At the r2SCAN+rVV10 level, lithium metahafnate [C2/m, no. 12] shows a density-of-states mass of the electrons of 1.10 mₑ, an electron mass in the lightest direction of 0.68 mₑ, an electron mass in the heaviest direction of 2.00 mₑ, an electrons' distance to the next band at their edge of 1.24 eV, a density-of-states mass of the holes of 6.01 mₑ and a hole mass in the lightest direction of 1.12 mₑ. At the r²SCAN level, LiSr2Be(B2O5)(BO3) [P21/c] shows a density-of-states mass of the electrons of 0.56 mₑ, an electron mass in the lightest direction of 0.52 mₑ, an electron mass in the heaviest direction of 0.64 mₑ, an electrons' distance to the next band at their edge of 1.14 eV, a density-of-states mass of the holes of 14.93 mₑ and a hole mass in the lightest direction of 8.67 mₑ. According to r²SCAN, O7Pb3Ti2 [Imm2, no. 44] has a density-of-states mass of the electrons of 5.85 mₑ, an electron mass in the lightest direction of 1.13 mₑ, an electron mass in the heaviest direction of 16.03 mₑ, an electrons' distance to the next band at their edge of 0.24 eV, a density-of-states mass of the holes of 1.58 mₑ and a hole mass in the lightest direction of 0.43 mₑ. According to r2SCAN+rVV10, silver tantalate [R-3c, no. 167] has a density-of-states mass of the electrons of 1.744 mₑ, an electron mass in the lightest direction of 0.46 mₑ, an electron mass in the heaviest direction of 0.51 mₑ, an electrons' distance to the next band at their edge of 2.00 eV, a density-of-states mass of the holes of 7.754 mₑ and a hole mass in the lightest direction of 2.251 mₑ. At the r²SCAN level, sanbornite (barium disilicate) shows a density-of-states mass of the electrons of 0.48 mₑ, an electron mass in the lightest direction of 0.48 mₑ, an electron mass in the heaviest direction of 0.50 mₑ, an electrons' distance to the next band at their edge of 1.03 eV, a density-of-states mass of the holes of 8.08 mₑ and a hole mass in the lightest direction of 1.79 mₑ. At the r2SCAN+rVV10 level, γ-GeSe4Sr2 shows a density-of-states mass of the electrons of 0.46 mₑ, an electron mass in the lightest direction of 0.40 mₑ, an electron mass in the heaviest direction of 0.61 mₑ, an electrons' distance to the next band at their edge of 0.82 eV, a density-of-states mass of the holes of 2.27 mₑ and a hole mass in the lightest direction of 1.27 mₑ. At the r²SCAN level, S3SnSr [Pnma, no. 62] shows a density-of-states mass of the electrons of 1.26 mₑ, an electron mass in the lightest direction of 0.33 mₑ, an electron mass in the heaviest direction of 1.53 mₑ, an electrons' distance to the next band at their edge of 0.25 eV, a density-of-states mass of the holes of 3.15 mₑ and a hole mass in the lightest direction of 0.68 mₑ. According to r²SCAN, CuAlCl4 [P-42c] has a density-of-states mass of the electrons of 0.41 mₑ, an electron mass in the lightest direction in r2SCAN of 0.40 mₑ, an electron mass in the heaviest direction of 0.43 mₑ, an electrons' distance to the next band at their edge of 1.37 eV, a density-of-states mass of the holes of 8.39 mₑ and a hole mass in the lightest direction of 11.26 mₑ. According to r²SCAN, CsAgO2 [Cmcm] has a density-of-states mass of the electrons of 7.81 mₑ, an electron mass in the lightest direction of 0.85 mₑ, an electrons' distance to the next band at their edge of 0.04 eV, a density-of-states mass of the holes of 7.17 mₑ, a hole mass in the lightest direction of 1.30 mₑ and a hole mass in the heaviest direction of 8.82 mₑ. At the r2SCAN+D4 level, HfS4Se2Ti [Pm, no. 6] shows a density-of-states mass of the electrons of 0.81 mₑ, an electrons' least distance to the next band, among the states near their edge of 0.33 eV, an electron mass in the lightest direction of 0.10 mₑ, an electron mass in the heaviest direction of 5.20 mₑ, an electrons' distance to the next band at their edge of 0.47 eV and a density-of-states mass of the holes of 2.71 mₑ. According to r²SCAN, Ba2CdTeO6 [Fm-3m] has a density-of-states mass of the electrons of 0.26 mₑ, an electron mass in the lightest direction of 0.26 mₑ, an electron mass in the heaviest direction of 0.26 mₑ, an electrons' distance to the next band at their edge of 3.62 eV, a density-of-states mass of the holes of 7.72 mₑ and a hole mass in the lightest direction of 2.50 mₑ. As measured, CsPbBr3 (Pnma) has a hole mass of 0.24 m_e (single crystal, angle-resolved photoelectron spectroscopy). At the r2SCAN+rVV10 level, CsPbBr3 [Cmcm] shows a density-of-states mass of the electrons of 0.91 mₑ, an electron mass in the lightest direction of 0.31 mₑ, an electron mass in the heaviest direction of 1.51 mₑ, an electrons' distance to the next band at their edge of 0.09 eV, a density-of-states mass of the holes of 1.11 mₑ and a hole mass in the lightest direction of 0.33 mₑ. At the r2SCAN+rVV10 level, AgGaSeTe [Pna21, no. 33] shows a density-of-states mass of the electrons of 0.09 mₑ, an electron mass in the lightest direction of 0.09 mₑ, an electron mass in the heaviest direction of 0.11 mₑ, an electrons' distance to the next band at their edge of 0.95 eV, a density-of-states mass of the holes of 1.21 mₑ and a hole mass in the lightest direction of 0.45 mₑ. At the r2SCAN+rVV10 level, AgInMgTe3 [Cm, no. 8] shows a density-of-states mass of the electrons of 0.14 mₑ, an electron mass in the lightest direction of 0.12 mₑ, an electron mass in the heaviest direction of 0.18 mₑ, an electrons' distance to the next band at their edge of 1.74 eV, a density-of-states mass of the holes of 1.83 mₑ and a hole mass in the lightest direction of 0.21 mₑ. According to r²SCAN, γ-trigermanium tetranitride [Fd-3m, no. 227] has a density-of-states mass of the electrons of 0.88 mₑ, an electron mass in the lightest direction of 0.42 mₑ, an electron mass in the heaviest direction of 0.42 mₑ, an electrons' distance to the next band at their edge of 0.00 eV, a density-of-states mass of the holes of 8.99 mₑ and a hole mass in the lightest direction of 1.13 mₑ. At the r2SCAN+U+rVV10 level, sodium chromium oxide [I41/amd, no. 141] shows a density-of-states mass of the electrons of 1.70 mₑ, an electrons' least distance to the next band, among the states near their edge of 0.09 eV, an electron mass in the lightest direction of 0.65 mₑ, an electron mass in the heaviest direction of 14.54 mₑ, an electrons' distance to the next band at their edge of 0.30 eV and a density-of-states mass of the holes of 5.45 mₑ. According to r2SCAN+rVV10, I3P8Y [P-1, no. 2] has a density-of-states mass of the electrons of 0.55 mₑ, an electron mass in the lightest direction of 0.08 mₑ, an electron mass in the heaviest direction of 14.4 mₑ, an electrons' distance to the next band at their edge of 0.62 eV, a density-of-states mass of the holes of 0.78 mₑ and a hole mass in the lightest direction of 0.08 mₑ. According to r²SCAN, AsHgO3 [P-31m, no. 162] has a density-of-states mass of the electrons of 0.23 mₑ, an electron mass in the lightest direction of 0.15 mₑ, an electron mass in the heaviest direction of 0.29 mₑ, an electrons' distance to the next band at their edge of 3.77 eV, a density-of-states mass of the holes of 1.64 mₑ and a hole mass in the lightest direction of 0.37 mₑ. According to r2SCAN+rVV10, antimony selenide bromide [P3m1, no. 156] has a density-of-states mass of the electrons of 0.40 mₑ, an electron mass in the lightest direction of 0.29 mₑ, an electron mass in the heaviest direction of 0.90 mₑ, an electrons' distance to the next band at their edge of 1.02 eV, a density-of-states mass of the holes of 2.00 mₑ and a hole mass in the lightest direction of 0.61 mₑ. According to r²SCAN, O6TeW [R-3, no. 148] has a density-of-states mass of the electrons of 1.31 mₑ, an electron mass in the lightest direction of 0.62 mₑ, an electron mass in the heaviest direction of 0.64 mₑ, an electrons' distance to the next band at their edge of 1.34 eV, a density-of-states mass of the holes of 7.57 mₑ and a hole mass in the lightest direction of 2.38 mₑ. At the r²SCAN level, HgZnI4 [I-4] shows a density-of-states mass of the electrons of 0.43 mₑ, an electron mass in the lightest direction of 0.34 mₑ, an electron mass in the heaviest direction of 0.86 mₑ, an electrons' distance to the next band at their edge of 1.62 eV, a density-of-states mass of the holes of 1.65 mₑ and a hole mass in the lightest direction of 1.10 mₑ. According to r²SCAN, AuCrS2 [R-3m, no. 166] has a density-of-states mass of the electrons of 2.12 mₑ, an electron mass in the lightest direction of 0.52 mₑ, an electron mass in the heaviest direction of 0.75 mₑ, an electrons' distance to the next band at their edge of 0.77 eV, a density-of-states mass of the holes of 1.13 mₑ and a hole mass in the lightest direction of 0.49 mₑ. Measurements on InSe (hexagonal) find a hole mass of 0.5 m_e (in the basal plane). Measurements on InSe (phase not stated) find an electron mass of 0.143 m_e. According to r2SCAN+rVV10, indium(II) selenide [Pnnm, no. 58] has a density-of-states mass of the electrons of 0.41 mₑ, an electron mass in the lightest direction of 0.11 mₑ, an electron mass in the heaviest direction of 0.44 mₑ, an electrons' distance to the next band at their edge of 1.24 eV, a density-of-states mass of the holes of 0.62 mₑ and a hole mass in the lightest direction of 0.26 mₑ. At the r²SCAN level, BIn3S3 [P21/m, no. 11] shows a density-of-states mass of the electrons of 1.34 mₑ, an electron mass in the lightest direction of 0.17 mₑ, an electron mass in the heaviest direction of 2.79 mₑ, an electrons' distance to the next band at their edge of 0.90 eV, a density-of-states mass of the holes of 1.59 mₑ and a hole mass in the lightest direction of 0.60 mₑ.